Calculated properties

crystal & symmetry & system & theory & remark & result & experiment \\
\hline
PdSi(011) contact to Rh$_{2}$O$_{3}$(010) & - & - & r2SCAN+rVV10 with HSE06 band edges & this method failed a lab check: a barrier's change between two metals on one substrate & electron barrier height 1.01 eV; hole barrier height 1.55 eV & - \\
K-Mg-Au compound KMg$_{2}$Au$_{3}$ & Cmcm & (201) surface & r2SCAN meta-GGA & - & electron work function 3.47 eV & - \\
strontium indium arsenide Sr$_{5}$In$_{2}$As & I4/mcm & - & r2SCAN meta-GGA & - & magnitude of e²qQ/h at the As site 19.0 MHz; highest As NQR frequency 9.52 MHz & - \\
ZnPSe2S & P-1 & - & rVV10 & - & calculated VBM–CBM gap 1.12 eV & - \\
Hf-Ta-Zn compound HfTaZn$_{4}$ & F-43m & - & r2SCAN meta-GGA & - & DOS at E$_{F}$ 0.52 per eV per atom & - \\
C$_{6}$H$_{14}$O$_{2}$S$_{2}$ & P-1 & - & r2SCAN+rVV10 & - & average volume per atom 8.9 Å3/atom & volume 9.92 Å³/atom (293 K, diffraction) \\
Fe-Ni-Sn compound Fe$_{4}$Ni$_{15}$Sn & P4/mmm & - & r2SCAN meta-GGA & - & net magnetization 1.11 Bohr magnetons per atom & - \\
Hf$_{4}$SiTe$_{5}$ & C2/m & - & r2SCAN+rVV10 & - & imaginary part of the interband dielectric function at 3 eV 8.4; imaginary part of the interband dielectric function at 5 eV 11 & - \\